DFT results

Q: What does HSE06 give for AgCu3TiSe4 (space group P-43m)?
A: The calculated VBM–CBM gap is 2.3 eV.

Q: What does r2SCAN give for NbSeS (space group Pm)?
A: The mass density is 5.11 g cm⁻³, the energy above the lowest-energy combination of other phases is 2 meV/atom and the crystal binding energy relative to isolated atoms is 5.08 eV per atom.

Experimentally, unstrained CdTe (sphalerite, F-43m) has a band gap of 1.5 eV (at Γ).
Q: What does HSE06 give for zinc-blende CdTe (space group F-43m) (-1% biaxial strain in the (110) plane)?
A: The calculated smallest valence-to-conduction band gap at the same k-point is 1.318 eV.

Experimentally, La3N6Ta2 (I4/mmm) has a volume of 15.38 Å³/atom (293 K, diffraction).
Task: estimate the PBE result for La3N6Ta2 (space group I4/mmm).
Answer: V/N 15 Å3/atom

Task: estimate the PBEsol+DMFT at 600 K, paramagnetic result for I6MnTc (space group P-31m) (double counting: following, kelvin: 600).
Answer: band gap of the paramagnetic state from DMFT 1.2 eV, largest dynamically screened local magnetic moment along a single axis in the paramagnetic phase (DMFT) 4.8 μB and maximum root-mean-square z component of the instantaneous local moment in DMFT 4.79 μB

Q: What does RPBE give for cubic ReO3 (space group Pm-3m) (-2.25% uniaxial strain along [110]) (remark: without LO-TO splitting)?
A: The highest Γ-point phonon frequency is 704 cm-1.

Q: What does r2SCAN give for F2Ni2O5Sr3 (space group I4/mmm)?
A: The mass density is 5.43 g cm⁻³, the energy above the lowest-energy combination of other phases is 51 meV/atom, the crystal binding energy relative to isolated atoms is 5.08 eV per atom and the electronic DOS g(EF) is 0.10 per eV per atom.

Q: What does PBEsol give for Be4Ir4PtTc (space group P4/mmm)?
A: The net magnetization is 0.0 μB per atom.